Calculated properties

Cr2FeKO8 (C2/m), neutral iron antisite on the chromium site (Fe_Cr), simulation box of 36 atoms; HSE06 (remark: not the ground state); theoretical largest gap near EF: 2.633 eV; theoretical E_gap (HOMO-LUMO): 2.633 eV; M_tot per cell: 17 μ_B; maximum local spin moment: 4.140 μ_B
CdZnTe2 (P1), neutral Cd vacancy (site 4 of 4), 32-atom cell; HSE06; theoretical largest gap near EF: 1.746 eV; theoretical E_gap (HOMO-LUMO): 0.000 eV
Ruddlesden-Popper Ba2O4Zr, substitutional tantalum on the barium site (Ta_Ba), 1/10 substitution; RS-DDH; theoretical largest gap near EF: 4.222 eV; theoretical E_gap (HOMO-LUMO): 0.536 eV; M_tot per cell: 3 μ_B; maximum local spin moment: 0.093 μ_B
ordered GaP0.5As0.5 (P21/m); v2-sregTM; theoretical largest gap near EF: 0.566 eV; theoretical E_gap (HOMO-LUMO): 0.566 eV; vs experiment: GaP0.5As0.5 (alloy, F-43m): band gap = 2.05 eV
In15PbO24 (R-3); r2SCAN+SOC; theoretical largest gap near EF: 1.106 eV; theoretical E_gap (HOMO-LUMO): 0.000 eV
zinc-blende AlP (F-43m); WC; theoretical largest gap near EF: 1.459 eV; theoretical E_gap (HOMO-LUMO): 1.459 eV; vs experiment: band gap = 2.45 eV (300 K, indirect)
MnTe (I-4m2); r2SCAN; theoretical largest gap near EF: 2.028 eV; theoretical E_gap (HOMO-LUMO): 2.028 eV; vs experiment: MnTe (NiAs type, P63/mmc): band gap = 1.3 eV (bulk crystal)
chalcopyrite As2CdSi, substitutional scandium on the cadmium site (Sc_Cd), 1/8 substitution; DSH; theoretical largest gap near EF: 1.222 eV; theoretical E_gap (HOMO-LUMO): 0.000 eV; M_tot per cell: 1 μ_B; maximum local spin moment: 0.305 μ_B; vs experiment: undoped As2CdSi (I-42d): band gap = 1.55 eV
O5Sc2Ti (Cmc21); HSE06; theoretical largest gap near EF: 4.982 eV; theoretical E_gap (HOMO-LUMO): 4.982 eV
GaSF, I substituting for S in a sheet, 1 in 12; HISS; theoretical largest gap near EF: 4.711 eV; maximum local spin moment: 0.023 μ_B
F2O6P2Zr, sheet; HSE06; theoretical largest gap near EF: 6.099 eV; theoretical E_gap (HOMO-LUMO): 6.099 eV
ordered Mg0.5Zn0.5O (P3m1), neutral oxygen vacancy (V_O) (site 4 of 6), simulation box of 36 atoms; PBE0@PBE; theoretical largest gap near EF: 2.611 eV; theoretical E_gap (HOMO-LUMO): 2.611 eV; vs experiment: Mg0.5Zn0.5O (alloy): band gap = 4.5 eV (film, metastable solid solution)
cubic diamond (C); HSE06; theoretical largest gap near EF: 5.338 eV; theoretical E_gap (HOMO-LUMO): 5.338 eV; vs experiment: band gap = 5.4 eV (diamond, 298 K)
ClInK6Te4 (P63mc), substitutional antimony on the tellurium site (Sb_Te) (4-fold site), 1/8 substitution; HSE06; theoretical largest gap near EF: 1.800 eV; theoretical E_gap (HOMO-LUMO): 0.000 eV; M_tot per cell: 1 μ_B; maximum local spin moment: 0.396 μ_B
LiCoSO4F (P-1), Bi substituting for Co (site 1 of 2), 1 in 4; HSE06; theoretical largest gap near EF: 2.577 eV; theoretical E_gap (HOMO-LUMO): 0.060 eV; M_tot per cell: 8 μ_B; maximum local spin moment: 2.707 μ_B
chalcopyrite As2MgSi, substitutional yttrium on the magnesium site (Y_Mg), 1/16 substitution; PBEsol; theoretical largest gap near EF: 1.033 eV; theoretical E_gap (HOMO-LUMO): 0.000 eV; vs experiment: undoped As2MgSi (I-42d): band gap = 1.83 eV